First-principles data

BeCo2Ge (No. 225); DFT-r2SCAN; calculated band gap: 0.00 eV
MoO3 (Pbcm); MVS; calculated band gap: 1.86 eV [experiment: MoO3 (α, orthorhombic): band gap 3.0 eV (bulk, approximate value)]
molybdenum (No. 229), uniaxial [001] strain of -2.4%; DFT-PBEsol; calculated band gap: 0.00 eV [experiment: unstrained Mo (Im-3m): band gap 0 eV (a metal, no gap)]
NiV5 (No. 10), +1.5% equibiaxial strain in (001); DFT-HSE06; calculated band gap: 0.00 eV
Li2PdPb (F-43m); DFT-HSE06; calculated band gap: 0.00 eV
Al4AuSc5 (No. 123); DFT-r2SCAN; calculated band gap: 0.00 eV
IrNi2Sb6 (P-31m), (11-20) surface, 9.9 Å film; DFT-HSE06; calculated band gap: 0.00 eV
ordered Sn0.4Ge0.6 (No. 74); DFT-HSE06; calculated band gap: 0.00 eV
FeTe (Fm-3m); OFR2 (remark: not the ground state); calculated band gap: 0.00 eV
bismuth orthoborate (No. 198); DD-RSH-CAM with spin-orbit coupling; calculated band gap: 5.12 eV
Y2O2S (Immm); DFT-HSE06; calculated band gap: 4.13 eV [experiment: Y2O2S (P-3m1): band gap 4.7 eV]
CaGe2O5 (P-1); r2SCAN0; calculated band gap: 5.72 eV
Mg2ZnS2Se (Cmc21); r2SCANh; calculated band gap: 3.99 eV
vanadium pentoxide (No. 87); DFT-HSE06; calculated band gap: 3.24 eV [experiment: V2O5 (layered bulk V2O5, Pmmn): optical gap 2.35 eV (optical measurement from earlier literature)]
Rb2SbBrCl6 (P-1); DFT-HSE06; calculated band gap: 1.46 eV
perite BiPbO2Cl; DFT-HSE06; calculated band gap: 3.15 eV [experiment: optical gap 2.45 eV (at an unstated temperature, by diffuse reflectance, on a powder)]
Mn3NiNd4O12 (No. 2); r2SCAN+U (remark: 4f levels left out); calculated band gap: 0.11 eV
Ag3Sm2RbSe5 (No. 63); DFT-HSE06 (remark: 4f levels left out); calculated band gap: 1.99 eV
Pb2Pd9Ge (No. 164), in the Pd9SnPb2 lattice; DFT-PBEsol; calculated band gap: 0.00 eV
KCN3 (P1); DFT-HSE06; calculated band gap: 5.37 eV
Zn2Mo3O8 (R-3m); DFT-HSE06; calculated band gap: 2.48 eV [experiment: Zn2Mo3O8 (P63mc): band gap 1.9 eV]
Nb4S3Se2Te3 (No. 156); r2SCAN+rVV10; calculated band gap: 0.00 eV
MgIn2Se4 (P-42m); DFT-HSE06; calculated band gap: 2.06 eV
Pt2Ge (No. 139); DFT-HSE06; calculated band gap: 0.00 eV
Sr2As2O2Te2Se (C2/m); GW (G₀W₀@r2SCAN); calculated band gap: 1.26 eV
Zn5MgCa6 (No. 65); DFT-r2SCAN; calculated band gap: 0.00 eV
Cd2SrSb2 (No. 164), using the r2SCAN-rVV10 relaxed structure; CAM-B3LYP; calculated band gap: 2.71 eV
BaGeP2 (No. 15); r2SCAN+rVV10; calculated band gap: 1.01 eV
Cu2AgSbS4 (No. 121); PBEsol+D3(BJ); calculated band gap: 0.00 eV
α-BaZrP2O8 (No. 12); GW (G₀W₀@r2SCAN); calculated band gap: 7.55 eV
4H hexagonal silver, +2% (0001) biaxial strain, out-of-plane dimension fixed; MN12-SX; calculated band gap: 0.00 eV [experiment: unstrained Ag (phase not stated): band gap 0 eV (a metal, no gap)]
In2CaSb (No. 123); optPBE-vdW; calculated band gap: 0.00 eV